At the r2SCAN meta-GGA level, NbTiZrAs (space group Cmcm) shows a volume of 18.0 Å³ per atom.

According to r²SCAN+rVV10, Ba2TeF2 (space group I4/mmm) has a formation energy of -3.40 eV per atom.

According to r²SCAN with independent particles and r²SCAN's gap, where absorption reaches 1 per μm, Zn3Li2SiAs4 (space group I-42m) has a photon energy at which absorption reaches 1 per μm of 1.17 eV.

According to DFT (PBEsol), potassium lanthanum sulfide (KLaS2) (space group R-3m) (+4.5% biaxial strain in the (0001) plane, other dimensions held) has a lowest optical phonon at the zone centre (negative if imaginary) of 76.72 cm⁻¹.

According to r²SCAN+U, Co2Nb4O13 (space group C2/m) has a density of 4.84 g/cm³.

At the r2SCAN meta-GGA level, the (10-10) Pt5NiHf2 surface (space group P-62m) (no spin) shows a surface energy of 2.25 J/m².

According to r²SCAN+rVV10, NaBaCu2As2 (space group P-3m1) has a net magnetic moment of 0.00 μB per atom.

According to PET-MAD-S 1.6+D3(BJ) (machine-learned potential), an ultrathin sheet of GaInSe2 (space group R3m) (2 layers) has a cleavage energy of 0.30 J/m².

According to r2SCAN meta-GGA, V5CaO11 (space group P-1) has a largest atomic moment of 1.29 μB, a magnetisation of 0.00 T and a lead of parallel spins over the best other order of -31 meV per magnetic atom.

At the r²SCAN+rVV10 level, WOSe3 (space group P2/c) shows a computed band gap of 0.00 eV.

According to DFT (PBE), neutral antisite selenium on the tin sublattice in SnCd2Se3 (space group P-3m1) (24-atom cell, from the pure elements) has a formation energy of 1.72 eV.

At the r2SCAN meta-GGA level, Cu2ZnSbSe4 (space group I-42m) shows a net magnetic moment of 0.00 μB per atom.

According to DFT (PBEsol), ZnIn2Se4 (space group I-4) has a shear modulus (Hill average) of 18.92 GPa, a Young's modulus (Hill average) of 47.95 GPa, an elastic constant C11 of 48.98 GPa, an elastic constant C12 of 28.70 GPa, an elastic constant C13 of 25.87 GPa and an elastic constant C33 of 50.22 GPa.

According to HSE06 hybrid DFT, AuTlBr3 (space group C2/m) has a computed least direct gap of 1.01 eV.

According to DFT (PBE), Ti2SnO6 (space group C222) (remark: doubtful) has a mean electron effective mass of 1.73 electron masses.

According to r2SCAN meta-GGA, CaSr2TeO6 (space group C2/m) has a density of 5.23 g/cm³, an energy above competing phases of 6 meV/atom and a cohesive energy of 5.11 eV/atom.

According to r²SCAN+rVV10, FeAgSe2 (space group Pmc2_1) has a mean electron effective mass of 2.78 electron masses.

According to r2SCAN meta-GGA, Ti2Pd3 (space group Cmcm) has a density of 8.94 g/cm³, an energy above competing phases of -1 meV/atom, a cohesive energy of 4.95 eV/atom and a states at Fermi level of 0.67 per eV per atom.

According to r²SCAN+rVV10, Tl2AcNa (space group Fm-3m) has a bulk modulus of 39 GPa.

Experiment gives CaS (Fm-3m) a volume of 23.03 Å³/atom (diffraction). At the PBEsol+D3(BJ) level, oldhamite (calcium monosulfide) shows a volume of 21.7 Å³ per atom.

According to DFT (PBEsol), antifluorite dirubidium sulfide (space group Fm-3m) (at 8 GPa) has a lowest optical phonon at the zone centre (negative if imaginary) of 116.0 cm⁻¹, a mean electronic relative permittivity of 3.574, a long-wavelength refractive index (mean over directions) of 1.891 and a birefringence (extraordinary less ordinary index) of 0.000.

According to r2SCAN meta-GGA, Zn2Sr (space group P-62m) has a largest atomic moment of 0.06 μB, a magnetisation of 0.04 T, a size of the spin polarisation at Fermi level of 3 % and a lead of parallel spins over the best other order of 3 meV per magnetic atom.

In the lab, KIO4 (I41/a) shows a formation enthalpy of -110.1 kcal/mol (single crystal, 298 K). According to DFT (PBE), KIO4 (space group I41/a) has a formation energy of -0.68 eV per atom.

According to DFT (PBE), Ta3Ti (space group Cmmm) has a density of states within about 0.2 eV of the Fermi level of 1.589 states/eV per atom and a mean Fermi velocity of 3.456 10⁵ m/s.